triclinic BeCdGeSO<sub>3</sub> (space group P1) by DFT (PBEsol) (remark: doubtful) → hole mass (harmonic mean over directions) 2.105 m_e
Li2ZnSnS4 (space group Pc) by HSE06 hybrid DFT → lattice thermal conductivity along a at 300 K by the Boltzmann equation in HSE06 8.83 W/(m K), lattice thermal conductivity along b at 300 K by the Boltzmann equation in HSE06 7.75 W/(m K), lattice thermal conductivity along c at 300 K by the Boltzmann equation in HSE06 8.00 W/(m K), free path beyond which half of the heat is carried at 300 K by the Boltzmann equation in HSE06 112.7 nm, mean lattice thermal conductivity with one isotope of each element at 300 K by the Boltzmann equation in HSE06 8.15 W/(m K), share of the heat-carrying phonons' scattering that is by four-phonon collisions at 300 K by the Boltzmann equation in HSE06 10.5 %
orthorhombic MgZn<sub>2</sub>S<sub>2</sub>Te (space group Imm2), -0.8% uniaxial deformation along [100] by PBEsol+D3 → calculated smallest direct gap 1.313 eV
Hf4CoNiAs2 (space group Pm) by r2SCAN meta-GGA → net moment 0.00 μB per atom
4H-Au (space group P6<sub>3</sub>/mmc) by r2SCAN meta-GGA → shear modulus 20.6 GPa, Young's modulus 59.2 GPa, Poisson ratio 0.44, density 18.6 g/cm³, hydrostatic bulk modulus 153 GPa, universal anisotropy index 0.67 [lab value: Au (Fm-3m): shear modulus = 27 GPa, bulk modulus = 173.2 GPa (300 K); Au (ccp, Fm-3m): density = 19.32 g/cm³ (293 K); Au (fcc, Fm-3m): Young's modulus = 79 GPa, Poisson's ratio = 0.42 (as drawn)]
YNi2In (space group Pmma) by r2SCAN meta-GGA → bulk modulus 99 GPa
Zr5Al4 (space group P63/mcm), neutral Al vacancy, site 2b at 0 0 0, Al-rich by r2SCAN meta-GGA → unrelaxed formation energy 1.59 eV, change of net moment 0.0 μB
CuMgO2 (space group Cmme), at 300 K by r2SCAN meta-GGA → cubic forces at classical thermal displacements percent of harmonic 17, four phonon percent of heat carrying phonons scattering 8, tunnelling percent of conductivity 2